When ordered MgSb₀.₅As₁.₅ in Cmc2₁, no. 36 is calculated with HSE, the cell volume per atom is 27.5 Å^3/atom.
When Sn₃GeSi₂ in I-4m2, no. 119 is calculated with HSE, the cell volume per atom is 27.6 Å^3/atom.
When VMoN₂ in P6₃/mmc, no. 194 (NM calculation) is calculated with r²SCAN, the cell volume per atom is 9.2 Å^3/atom.
We ran PET-OMat-S (machine-learned potential) on Cr₂Hf₂C₃ in C2/m, no. 12 and found that its cell volume per atom is 11.6 Å^3/atom.
We ran r²SCAN on CoMnFeCrN₄ in Pmma, no. 51 and found that its cell volume per atom is 13.9 Å^3/atom.
We ran rigid-ion Morse (force field) on rutile TiO₂ in P4₂/mnm, no. 136 and found that its cell volume per atom is 10.5 Å^3/atom. When it is measured, the volume is 10.39 Å³/atom (diffraction).
When Sr₄Mg₃In in P4/mmm, no. 123 is calculated with r²SCAN, the cell volume per atom is 36.0 Å^3/atom.
We ran r²SCAN on MnRuGe₄ in I4/mcm, no. 140 and found that its cell volume per atom is 16.1 Å^3/atom.